With r2SCAN+rVV10, we obtain for GdYBr3 (C2/m) a V/N of 30 Å³ per atom.
With r2SCAN+rVV10, we obtain for monoclinic C$_{12}$H$_{12}$CoN$_{10}$O$_2$S$_2$ (P2$_1$/c, No. 14) a V/N of 11 Å³ per atom.
With r2SCAN+rVV10, we obtain for orthorhombic ordered Cs$_{0.8}$Rb$_{0.2}$I (Immm, No. 71) a V/N of 55 Å³ per atom.
With r²SCAN, we obtain for Sc2Zr3Zn3 (Immm) a V/N of 20 Å³ per atom.
With r²SCAN, we obtain for rhombohedral copper antimony ditelluride (R-3m, No. 166) a V/N of 29 Å³ per atom.
With r²SCAN, we obtain for Ba2SrWO6 (C2/m) a V/N of 16 Å³ per atom.
With rev-vdW-DF2, we obtain for trigonal SnS$_2$O$_6$ (P-3m1, No. 164) a V/N of 15 Å³ per atom.
In experiments on Ta3LiO8 (C2/c), the volume is 11.41 Å³/atom (diffraction). With r²SCAN, we obtain for monoclinic Ta$_3$LiO$_8$ (C2/c, No. 15) a V/N of 11 Å³ per atom.
With PBEsol, we obtain for trigonal LaLi$_3$As$_2$ (P-3m1, No. 164) a V/N of 19 Å³ per atom.
With MACE-MPA-0 (machine-learned potential), we obtain for RbPN2 (Fd-3m) a V/N of 14 Å³ per atom.
Calculations on rhombohedral Ag$_3$KCs$_2$As$_2$ (R-3m, No. 166) with r2SCAN+rVV10 yield a V/N of 31 Å³ per atom.
Calculations on monoclinic NiPtSb$_4$ (P2/m, No. 10) with r2SCAN+rVV10 yield a V/N of 22 Å³ per atom.
With r²SCAN, we obtain for LuNpPO (Pmc21) a V/N of 23 Å³ per atom.
With r2SCAN+rVV10, we obtain for monoclinic Sc$_4$N (C2/c, No. 15) a V/N of 20 Å³ per atom.
When LiTaO3 (R3c) is measured, the volume is 10.56 Å³/atom (diffraction). With r2SCAN+rVV10, we obtain for ferroelectric lithium tantalate (R3c, No. 161) a V/N of 10 Å³ per atom.
Calculations on rhombohedral Ge$_3$Sn$_4$C$_3$ (R3m, No. 160) (P = 5 GPa) with PBEsol yield a V/N of 18 Å³ per atom.
When BaZnO2 (P3121) is measured, the volume is 17.00 Å³/atom (diffraction). With PBEsol, we obtain for rhombohedral barium zincate (R-3m, No. 166) a V/N of 22 Å³ per atom.
With HSE12s+SOC, we obtain for Cu2GeSeTe2 (Cm) a V/N of 25 Å³ per atom.
With PET-OMat-S (machine-learned potential), we obtain for Na2SnGeCl6 (R3) a V/N of 31 Å³ per atom.
Calculations on tetragonal GaNi$_6$Ta (P4/mmm, No. 123) with MACE-MPA-0 (machine-learned potential) yield a V/N of 12 Å³ per atom.
With PBEsol, we obtain for tetragonal AgCuBeGeSe$_4$ (I-4, No. 82) a V/N of 21 Å³ per atom.
Calculations on orthorhombic nitrosyl fluoride (P2$_1$2$_1$2$_1$, No. 19) with HSE06+D3(BJ) (remark: doubtful: it relaxed to a cell whose proportions differ from the given one's by over 8%) yield a V/N of 17 Å³ per atom.
With r²SCAN, we obtain for a random solid solution of Cu$_{0.75}$Mg$_{0.25}$WO$_4$ (P2/c, No. 13) (remark: The cell didn't keep the structure that is given, since it was strained by 6%, so its values are those of a distorted form) a V/N of 11 Å³ per atom.
With r²SCAN, we obtain for tetragonal Pd$_6$YLa (P4/mmm, No. 123) a V/N of 18 Å³ per atom.
Calculations on CdSiCl6 (R-3) with SevenNet-0+D3(BJ) (machine-learned potential) yield a V/N of 22 Å³ per atom.
With rVV10, we obtain for triclinic C$_{11}$H$_{20}$As$_2$O$_3$ (P1, No. 1) a V/N of 10 Å³ per atom.
With LDA, we obtain for orthorhombic PbKF$_3$ (Pmmn, No. 59) a V/N of 18 Å³ per atom.
With r²SCAN, we obtain for orthorhombic Mo$_5$B$_6$ (Cmmm, No. 65) a V/N of 10 Å³ per atom.
Calculations on tetragonal Al$_5$CoRu$_5$Nb (I-4m2, No. 119) (P = 3 GPa) with HSE12s yield a V/N of 13 Å³ per atom.
Calculations on rhombohedral ordered Ge$_{1.5}$Si$_{1.5}$C (R3m, No. 160) with LDA yield a V/N of 15 Å³ per atom.
With r2SCAN+U, we obtain for Fe5SiO8 (R3m) a V/N of 10 Å³ per atom.
Calculations on monoclinic Cu$_2$IrLa$_2$ (C2/m, No. 12) with r²SCAN yield a V/N of 23 Å³ per atom.